DFT results

diantimony triselenide(010) (P2_1/c, #14) | r2SCAN+rVV10 | valence band maximum below the vacuum level 5.41 eV; vs measured: Sb2Se3 (orthorhombic, Pbnm setting, Pnma): surface ionisation energy 5.13 eV ((100) face, XPS valence band edge and secondary electron cut-off)
Cu2GaBO4 (I-4) | DFT-PBEsol | volume 9.7 Å3/atom
AsP3Sn2Zn2 (C2, #5), p-type transport | HSE06 + spin-orbit coupling | absolute Seebeck coefficient S(T = 300 K) at doping level N = 1e+18 cm⁻³ 443 μV/K | absolute Seebeck coefficient S(T = 300 K) at doping level N = 1e+19 cm⁻³ 260 μV/K | absolute Seebeck coefficient S(T = 300 K) at doping level N = 1e+20 cm⁻³ 122 μV/K | absolute Seebeck coefficient S(T = 300 K) at doping level N = 1e+21 cm⁻³ 37 μV/K
DyScO2Se (P21/m) | DFT-HSE06 (remark: 4f levels left out) | computed band gap 3.24 eV
CH6N6O5 (P-1) | r2SCAN+rVV10 | compression modulus 28 GPa
ordered NiI1.5Cl0.5 (C2/m, #12) | r2SCAN+U+rVV10 | mean atoms-in-molecules (AIM) charge on Ni 0.87 e | mean atoms-in-molecules (AIM) charge on I -0.37 e | mean atoms-in-molecules (AIM) charge on Cl -0.62 e
C14H19NO2 (P21) | r2SCAN+rVV10 | closest C–H contact distance 1.09 Å | closest C–O contact distance 1.23 Å | distance between nearest carbon atoms 1.35 Å | closest C–N contact distance 1.35 Å
double perovskite InNbO6Sr2 (P2_1/c, #14) | DFT-HSE06 | volume 13.3 Å3/atom; vs measured: volume 13.35 Å³/atom (diffraction)
Co7Ni5Sc3 (Fm-3m, #225) | DFT-r2SCAN | compression modulus 154 GPa
manganomanganic oxide (I4_1/amd, #141) | DFT-HSE06 | formation energy per atom -1.97 eV per atom; vs measured: formation enthalpy -1387.8 kJ/mol (298 K)
F6InScZn (P312, #149) | DFT-r2SCAN | mean Bader basin volume V_Bader of Zn 8.8 Å3 | mean Bader basin volume V_Bader of Sc 8.2 Å3 | mean Bader basin volume V_Bader of In 30.9 Å3 | mean Bader basin volume V_Bader of F 16.5 Å3
FeGa2S2Se2 (C2, #5) | DFT-r2SCAN | number of electrons in occupied 3d states per Fe atom 6.4 | occupied Fe 3d band center relative to the valence band maximum -3.11 eV | number of electrons in occupied 4s states per Ga atom 1.0 | occupied Ga 4s band center relative to the valence band maximum -8.16 eV | number of electrons in occupied 4p states per Ga atom 1.7 | number of electrons in occupied 4p states per Se atom 4.6